formula & symmetry & case & functional & remark & result & experiment \\
\hline
InAl2N3 & P3m1 & -2% uniaxial strain along [0001] & PBEsol & - & volume 11.9 Å³ per atom & - \\
Sr3GaSb3 & Cmce & - & r2SCAN+rVV10 & - & mean electron effective mass 0.43 electron masses & - \\
CeMnIrSi2 & I-4m2 & - & r2SCAN & - & plasma frequency 1.78 eV; rms Fermi velocity 1.75 ×10⁵ m/s; resistivity times mean free path 29.8 ×10⁻¹⁶ Ω m²; lowest plasma frequency 1.70 eV; highest plasma frequency 1.94 eV; resistivity times mean free path along best axis 28.8 ×10⁻¹⁶ Ω m² & - \\
FeRuGa6 & Pmn21 & - & r2SCAN & - & mean electron effective mass 0.82 electron masses & - \\
La2Pd6Ga & P-3m1 & - & r2SCAN & - & colour CIELAB (L*) 77; colour CIELAB (a*) -1; colour CIELAB (b*) 1; colour CIELAB (C*) 1 & - \\
HfZrTiNi2Pd2As4 & Pm & - & r2SCAN & - & mean Bader charge (Hf) 1.65 e; mean Bader charge (Zr) 1.67 e; mean Bader charge (Ti) 1.45 e; mean Bader charge (Ni) -0.15 e; mean Bader charge (Pd) -0.48 e; mean Bader charge (As) -0.88 e & - \\
Rb2Zr3OF12 & R-3m & - & r2SCAN & - & nearest neighbours (Zr–F) 1.99 Å; nearest neighbours (Zr–O) 2.07 Å; nearest neighbours (Rb–F) 2.72 Å & - \\
Cs2AgAs & Cmcm & (001) in-plane biaxial strain of +4.5%, no out-of-plane cell relaxation & r2SCAN & without LO-TO splitting & highest zone-center phonon frequency 201 cm⁻¹ & - \\
Ca3Zr2O7 & Cmcm & - & r2SCAN shifted to the HSE06 gap & - & onset of direct absorption at 1 per μm 5.47 eV; computed onset above band gap 0.43 eV; onset of direct absorption at 10 per μm 6.12 eV; direct absorption at 589 nm 0.00 per μm; efficiency of an ideal solar cell 0.5 μm thick by direct absorption 0.0 % & - \\
Sr4N2I & R-3m & - & r2SCAN+rVV10 & - & states at Fermi level with spin-orbit coupling 0.13 per eV per atom & - \\
indium-germanium-silicon-selenium glass (11 at.% In, 25 at.% Ge, 20 at.% Si and 44 at.% Se) & - & - & r2SCAN with HSE06's shift & a learned potential made the glass & refractive index at 1550 nm 3.555 & - \\
ZnWF6 & R-3 & chromium on the tungsten site, 1 in every 4 substituted & HSE06 & - & density of states within about 0.4 eV of the Fermi level 0.135 states/eV per atom; spin polarisation near the Fermi level 100 %; net spin moment of the cell 8 μB; largest spin moment on one atom 2.609 μB & - \\
C14H16N2O6 & P21/c & - & r2SCAN+rVV10 & - & volume 8.8 Å³ per atom & - \\
GdScS3 & Pnma & 300 K & r2SCAN & - & cubic forces at classical thermal displacements percent of harmonic 17; four phonon percent of heat carrying phonons scattering 16; tunnelling percent of conductivity 14 & - \\
Li2FeV(P2O7)2 & P1 & - & r2SCAN+U & - & electron density of states mass 19 m_e; effective density of conduction states at 300 K 2.1e+21 per cm³; distance to the next conduction band of its spin 0.00 eV; distance to the conduction bottom of the other spin 1.63 eV; hole mass 12 m_e; hole density of states mass 6.9 m_e & - \\
LaScS2 & R-3m & - & WC+SOC & - & density of states within about 0.2 eV of the Fermi level 0.527 states/eV per atom; mean Fermi velocity 5.625 10⁵ m/s & - \\
Cs2(UO2)2(SO4)3 & P-421m & - & r2SCAN & - & volume 16.7 Å³ per atom & volume = 16.30 Å³/atom (150 K, diffraction) \\
(10-2) C4H6CdClN3O3S surface & P-1 & outermost layer H (out of O2H), subsurface 2 O (out of O2H) and C, from the bulk band edges & r2SCAN+rVV10 & - & surface ionization energy 7.53 eV & - \\
interstitial F at the AlN/GaN(0001) interface & - & incorporated dose: 2.85x10^14 at/cm2 & HSE06 & - & energy relative to the main interface site (as an interstitial, in the interior of GaN) 0.52 eV; energy relative to the main interface site (as an interstitial, in the interface) 0.00 eV; energy relative to the main interface site (as an interstitial, in the interior of AlN) -0.29 eV & - \\
Tl2Hg2ZrI6 & C2/m & - & r2SCAN+rVV10 & - & volume 40.0 Å³ per atom & - \\
dolerophanite (Cu2O(SO4)) & - & (001)-oriented surface, outermost layer O, subsurface S & r2SCAN & - & outer atoms move out from slab middle (O) 0.09 Å & - \\
RhPtCu2 & R-3m & - & r2SCAN & - & Curie temperature 68 K; mean field temperature 95 K; Curie Weiss temperature 95 K; magnon bandwidth 180 meV & - \\
Ca10Sb4O3 & I4/mmm & - & r2SCAN & - & electrons per atom (filled shells, Sb 5s) 1.8; band centre from the Fermi level (filled shells, Sb 5s) -10.45 eV; electrons per atom (filled shells, Sb 5p) 4.9; band centre from the Fermi level (filled shells, Sb 5p) -3.59 eV; electrons per atom (filled shells, O 2p) 5.4; band centre from the Fermi level (filled shells, O 2p) -6.03 eV & - \\
Ba2Zn2OSe2F2 & I4/mmm & - & HSE06 & - & lowest optical phonon at the zone centre (negative if imaginary) 38.70 cm⁻¹ & - \\